First-principles data

With HSE, we obtain for Li2SrThSe4 in P2/m a calculated E_g of 2.35 eV.
Calculations on Ba2(HF2)(PF6)F2 in #2 with HSE yield a calculated E_g of 8.38 eV.
With HSE, we obtain for CoSbS in #29 a calculated E_g of 1.35 eV. Experimentally, CoSbS (Pbca) has a band gap of 0.62 eV (single crystal, 10 K, absorption edge in optical conductivity).
Calculations on CaPd2Au4 in #139 with r²SCAN yield a calculated E_g of 0.00 eV.
With HSE, we obtain for C14H8N2Se in #4 a calculated E_g of 1.29 eV.
Calculations on TiGeF6 in #146 with r²SCAN yield a calculated E_g of 3.88 eV.
Calculations on CeCuBr6 in #12 with HSE yield a calculated E_g of 1.86 eV.
With r2SCAN+D4, we obtain for 1T-TiSe2 a calculated E_g of 0.00 eV. In experiments on it, the band gap is 0.07 eV.
Calculations on NaAgO in #139 with HSE yield a calculated E_g of 2.40 eV.
With r²SCAN, we obtain for Ca4N2Te in #63 a calculated E_g of 1.08 eV.
Calculations on BaCu2AsP in #107 (at the lattice parameters of BaRh2AsP) with HISS yield a calculated E_g of 0.00 eV.
Calculations on Ta2VCN2 in #8 (at the lattice parameters of Ta2NbCN2) with PBEsol+DMFT yield a calculated E_g of 0.00 eV.